DFT-r2SCAN run on CdCu in P4/mmm, No. 123 finished: volume = 16 A^3/atom
DFT-r2SCAN run on Ga₃CoTb₈ in P6₃mc, No. 186 (remark: 4f levels left out) finished: calculated direct gap Eg^dir = 0.08 eV
DFT-PBE run on lutetium sesquioxide in C2/m, No. 12 finished: calculated direct gap Eg^dir = 3.54 eV; vs observed: Lu2O3 (Ia-3): band gap = 5.79 eV (optical spectra)
r²SCAN+rVV10 run on VMnSb2 in P-3m1 finished: highest magnetic moment on any atom = 3.65 μB, magnetic polarization J = 0.11 T, magnitude of the spin polarisation P at the Fermi energy = 4 %, energy change from FM to the most stable non-FM ordering = -8 meV per magnetic atom
WC run on NaCl-type calcium monosulfide, uniaxial strain ∥ [001]: +2.4% finished: harmonic average of the effective mass of holes over crystal directions = 0.479 m_0
DFT-PBE run on ReP in P2₁3, No. 198 finished: total magnetic moment per atom = 0.0 μB per atom
DFT-HSE06 run on CdAsS₃ in C2/m, No. 12 finished: calculated direct gap Eg^dir = 2.89 eV
DFT-PBE run on Fe2NiSn in Ama2 finished: ρ_calc = 8.738 g/cc, nearest-neighbor distance averaged over all atoms = 2.492 Å, a-axis length = 4.270 Å, b lattice parameter = 9.295 Å, lattice constant c = 5.537 Å, ⟨d⟩ from the Fe site to its 12 NNs = 2.681 Å
DFT-PBEsol run on AgCa in Cmcm, No. 63, neutral vacant Ag site, Ag-rich limit, 24-atom supercell finished: E_form = 0.8 eV
DFT-PBEsol run on TaHfCN in P3m1, No. 156 finished: ρ_calc = 14.29 g/cc, nearest-neighbor distance averaged over all atoms = 2.216 Å, a-axis length = 3.096 Å, lattice constant c = 5.395 Å, ⟨d⟩ from the Ta site to its 6 NNs = 2.213 Å
DFT-r2SCAN run on LiRuF4 in P21/c finished: calculated direct gap Eg^dir = 1.03 eV
evGW0 run on boron fluoride oxide in Pca2₁, No. 29 finished: calculated E_gap = 13.5 eV
DFT-r2SCAN run on BiPbKF₆ in P6̄, No. 174 finished: ρ_calc = 6.97 g/cc, decomposition energy (negative if stable) = 2 meV atom⁻¹
DFT-HSE06 run on PdBaF₄ in P4₂/mmc, No. 131 finished: calculated direct gap Eg^dir = 2.85 eV
r²SCAN+rVV10 run on Ag2ZnTeI2 in P3m1 finished: formation energy from the elements = -0.3 eV atom⁻¹
r²SCAN+rVV10 run on Bi₃La₄ in I4̄3d, No. 220 finished: formation energy from the elements = -1.1 eV atom⁻¹